{"compound": "Sc4Ni2CuZn", "space_group": "R-3m", "method": "r2SCAN meta-GGA", "volume [Å³/atom]": 16.6}
{"compound": "Li2CeScSe4", "space_group": "P2/m, no. 10", "method": "r2SCAN meta-GGA", "volume [Å³/atom]": 23.1}
{"compound": "Fr2ZnS2", "space_group": "Ibam, no. 72", "method": "r²SCAN+rVV10", "volume [Å³/atom]": 32.9}
{"compound": "Cs3Re2OF10", "space_group": "I4/mmm, no. 139", "method": "r2SCAN meta-GGA", "volume [Å³/atom]": 20.7}
{"compound": "Ca3Ga3TaSi2O14", "space_group": "P321", "method": "r2SCAN meta-GGA", "volume [Å³/atom]": 12.3, "experiment": "volume = 12.35 Å³/atom (diffraction)"}
{"compound": "Bi2Al4O9", "space_group": "Pbam", "method": "r²SCAN+rVV10", "volume [Å³/atom]": 11.8, "experiment": "volume = 11.87 Å³/atom (diffraction)"}
{"compound": "CdGe2O5", "space_group": "Pbam", "method": "r2SCAN meta-GGA", "volume [Å³/atom]": 10.7}
{"compound": "La2Ir2Pd", "space_group": "C2/m, no. 12", "method": "GGA-PBEsol", "volume [Å³/atom]": 21.2}